First-principles data

According to DFT-PBEsol, pyrite-type GeN2 has a cell volume per atom of 8.6 Å3/atom. According to DFT-PBEsol, RuPtRh4Co2Al8 in No. 10 has a cell volume per atom of 12.8 Å3/atom. At the r2SCANh level, HfNiGe in No. 216 shows a cell volume per atom of 16.3 Å3/atom. According to DFT-PBEsol, IrCoSi2 in No. 31 has a cell volume per atom of 12.7 Å3/atom. According to PET-MAD-S 1.6 (machine-learned potential), Rb2AlF6 in P-3m1 (at 15 GPa) has a cell volume per atom of 12.0 Å3/atom. At the rev-vdW-DF2 level, Pb2SnS3 in No. 38 (ε_[001] = -0.5%, uniaxial) shows a cell volume per atom of 25.2 Å3/atom. According to DFT (r2SCAN), VNbWRu3 in No. 99 has a cell volume per atom of 14.7 Å3/atom. Experimentally, B3N3H12 (Pbcm) has a volume of 8.30 Å³/atom (180 K, diffraction). At the r2SCAN+rVV10 level, B3N3H12 in No. 57 shows a cell volume per atom of 7.8 Å3/atom.